{"formula": "CsLaZnTe3", "sg": "#63", "xc": "GGA-PBE", "cell volume per atom [Å3/atom]": 41, "measured": "volume 37.97 Å³/atom (153 K, diffraction)"}
{"formula": "ZnIn2Cl4", "sg": "#4", "xc": "GGA-PBE", "cell volume per atom [Å3/atom]": 34}